Computed values

rock salt lead(II) selenide [Fm-3m], P = 2 GPa by GW (G0W0@PBE) => calculated smallest direct gap 0.470 eV [lab value: PbSe (rocksalt, Fm-3m) at ambient pressure: smallest direct gap 0.29 eV (300 K)]
RhLaGe [I41md] by GGA-PBEsol => clean-limit London penetration depth 141 nm, coherence length ξ of the defect-free superconductor 10 nm
BaPt [P63/mmc] by r²SCAN, for the best-conducting or the mean polarisation => lowest plasmon energy (best-conducting or mean polarization) 7.66 eV
WSSe [P-3m1], freestanding sheet, 3-layer by MACE-MPA-0+D3(BJ) (machine-learned potential) => cleavage energy E_cl 0.56 J/m2
Co2Li5F12 [P312] by r²SCAN+U => ρ 3.51 g/cm3, decomposition energy ΔE_d (compound minus competing phases) 23 meV/atom
MoCsCl4 [C2/m] by r²SCAN+U+rVV10 => formation energy from the elements -1.61 eV per atom
half-Heusler MgLiSb [F-43m] by r²SCAN, of the electrons alone, at long wavelengths => refractive index n 3.153, birefringence Δn 0.000
Ti2SiC [P63/mmc], wavelength: 532, thickness: 10 by GGA-PBEsol => minimum plasma frequency over polarization directions 4.33 eV, 532 nm reflectivity 48 %, Q_LSP (−ε′/ε″) at 532 nm 0.00, color coordinate L* 75, red–green coordinate a* 0.00, color coordinate b* 1
RhBe [Pm-3m] by r²SCAN => logarithmic average phonon frequency ω_log in r2SCAN 22.5 meV, clean-limit London penetration depth 26 nm, coherence length ξ of the defect-free superconductor calculated with the r2SCAN functional 4168 nm, r2SCAN product λ⟨ω²⟩ of EPC constant and mean square phonon frequency 308 meV²
hexagonal nickel antimonide, uniaxially strained by +3% along [0001], zero transverse strain by GGA-PBEsol => mean NN distance 2.611 Å, minimum first-shell distance around Sb 2.611 Å, maximum first-shell bond length around antimony 2.611 Å
FeMn3F10 [P-1] by GGA-PBE => formation energy from the elements -2.34 eV per atom
AgInSe2 [R-3m] by r²SCAN+rVV10 => volume per atom 22.2 A^3/atom [lab value: AgInSe2 (I-42d): volume 27.27 Å³/atom (diffraction)]
ReMoS2Se2 [P3m1] by PBE+D3(BJ) => volume per atom 18.1 A^3/atom
SrLiP [P-6m2] by LAK => volume per atom 22.7 A^3/atom
InPS4 [I-4] by HSE => calculated smallest valence-to-conduction band separation at the same k-point 3.68 eV, ρ 2.98 g/cm3 [lab value: band gap 3.44 eV, density 3.16 g/cm³ (tetragonal)]
zinc blende boron phosphide, -0.5% [111] uniaxial strain by TPSS => volume per atom 11.7 A^3/atom [lab value: unstrained BP (F-43m): volume 11.68 Å³/atom (diffraction)]
ThLi2Sb2 [P-3m1] by r²SCAN+rVV10 => ρ 6.07 g/cm3, decomposition energy ΔE_d (compound minus competing phases) 10 meV/atom, E_coh 3.94 eV per atom
IrTeI [P21/m] by optB88-vdW => formation energy from the elements -0.15 eV per atom
CrVS4 [I-4], SL with (m, n) = (1, 1) by TPSS => maximum spin magnetic moment on a single atom 2.294 μB
Fe3NiO6 [Cm] by r²SCAN+U => magnetization M 0.20 μB per atom
rock-salt ScAs [Fm-3m], +2.4% biaxial strain in the (001) plane by GGA-PBEsol => electrical resistivity at 300 K 17.0 micro-ohm cm [lab value: unstrained ScAs (Fm-3m): resistivity 219 μΩ cm (powder, 300 K, four-lead)]
ordered Mg0.5Hg0.5S [P-4m2] by GGA-PBEsol (remark: doubtful) => one-third of the trace of the high-frequency dielectric tensor 6.539, long-wavelength index of refraction (isotropic average) 2.557
zinc blende gallium(III) phosphide [F-43m] by GGA-PBEsol (remark: without LO-TO splitting) => top zone-centre optical mode 357 cm⁻¹ [lab value: highest zone-centre phonon 367 cm⁻¹ (zinc blende, Raman spectroscopy)]
VNbS4, sheet, -1% uniaxial strain along a shortest lattice vector by LDA => calculated electronic band gap 0.00 eV
RbAuSe2 [P4/mbm] by r²SCAN+rVV10 => formation energy from the elements -0.69 eV per atom
FeCa4O5 [R-3m] by a learned potential, at 300 K with vibrations, on a structure that the potential relaxed and DFT didn't => V(300 K) from an ML potential including phonons 13.03 A^3/atom
BiTeI (bismuth telluride iodide), freestanding sheet, +2% in-plane biaxial strain by MACE-MPA-0 (machine-learned potential) => lowest q = 0 optical phonon frequency ν_opt (minus sign if imaginary) 61.97 cm⁻¹
stishovite (SiO2) [P42/mnm] by PET-OMat-S (machine-learned potential) => volume per atom 8.0 A^3/atom [lab value: volume 7.77 Å³/atom (diffraction)]
TaW2 [Fmmm] by PET-OMAD-S (machine-learned potential) (remark: without LO-TO splitting) => top zone-centre optical mode 180 cm⁻¹
PaO5I [Pna21] by r²SCAN (remark: without LO-TO splitting) => top zone-centre optical mode 801 cm⁻¹
cristobalite-type BAsO4 [I-4], (100) surface, 9.0 Å film by GGA-PBEsol => calculated electronic band gap 3.12 eV
CuDyBaTe3 [Cmcm] by r²SCAN+rVV10 (remark: 4f moments left out) => magnetization M 0.00 μB per atom